DFT results

## B2 RhAl [Pm-3m, #221], -0.5% uniaxial strain parallel to [111]
LDA results
ab-plane ρ × λ: 16.56 10⁻¹⁶ Ω m²
ρ0λ along c: 16.91 10⁻¹⁶ Ω m²
E_strain: 0.358 meV per atom
uniaxial normal stress (compression negative): -1.597 GPa

## tetragonal Ru3Ag [P4/mmm, #123]
GGA-PBEsol results
heat of formation: 0.36 eV/atom

## trigonal Mg2PtTe2I4 [P-3m1, #164]
r2SCAN, averaged at 300 K results
average hole effective mass: 1.14 m_e

## hexagonal CaGdAgF6 [P-6, #174]
r²SCAN results
crystal density: 6.01 g/cm^3
energy relative to competing phases: -7 meV per atom
cohesive energy of the solid: 5.23 eV/atom

## niningerite (MgS), (001) surface, thickness t = 7.8 Å
LDA results
remark: doubtful: it includes the strain energy of another functional's geometry
specific surface energy: 0.62 J m⁻²

## rock-salt SrTe [Fm-3m], +3% biaxial strain in the (001) plane, other dimensions held
GW (G0W0 from PBE) results
computed smallest valence-to-conduction band gap at the same k-point: 3.757 eV
measured: unstrained SrTe (Fm-3m): smallest direct gap 3.6 eV (optical spectroscopy)

## hexagonal ordered Ta0.5Nb0.5C (11-20) [P-6m2, #187], thickness t = 6.2 Å
GGA-PBE results
work function: 4.13 eV

## hexagonal LaRh3Ga2 [P6/mmm, #191], wavelength: 633, thickness: 10
r2SCAN+rVV10, from the optical spectrum results
ħω_p (Drude): 5.39 eV

## hexagonal LiAgTe [P63mc, #186]
GGA-PBE results
mean atomic volume: 26.1 Å^3/atom

## rhombohedral RbF3 [R-3m, #166]
B3LYP results
computed band gap: 4.77 eV

## rhombohedral AgMgF3 [R-3c, #167]
r²SCAN results
mean atomic volume: 11.9 Å^3/atom

## orthorhombic BaB4O7 [P21212, #18]
r²SCAN results
crystal density: 4.57 g/cm^3
energy relative to competing phases: 14 meV per atom
cohesive energy of the solid: 6.68 eV/atom
measured: BaB4O7 (monoclinic, P21/c): density 3.57 g/cm³ (single crystal)

## monoclinic BaTaVO6 [Pc, #7]
r²SCAN results
optical dielectric constant calculated with r2SCAN: 4.89

## orthorhombic KAlSeS [Pna21, #33]
GGA-PBE results
heat of formation: -1.18 eV/atom

## rhombohedral NaInSe2 [R-3m, #166], (0001) plane strained biaxially by -2.4%
GGA-PBEsol results
mean atomic volume: 23.0 Å^3/atom
measured: unstrained NaInSe2 (R-3m): volume 23.79 Å³/atom (diffraction)

## wurtzite ZnO, (0001) plane strained biaxially by -1%
GGA-PBEsol results
elastic stiffness coefficient c33: 236.2 GPa
elastic stiffness coefficient c44: 33.36 GPa
E_strain: 2.038 meV per atom
average of the two in-plane principal stresses (tension taken as positive): -2.107 GPa
Poisson's ratio from the Hill-averaged bulk and shear moduli: 0.384
polycrystalline longitudinal sound velocity: 5.945 km/s
measured: unstrained ZnO (P63mc): C33 211 GPa, C44 42.47 GPa (single crystal, 300 K); unstrained ZnO (wurtzite, P63mc): Poisson's ratio 0.357 (single crystal, 293 K, Hill average from single-crystal constants, ultrasonic pulse); unstrained ZnO (zincite, P63mc): longitudinal speed of sound 6.4 km/s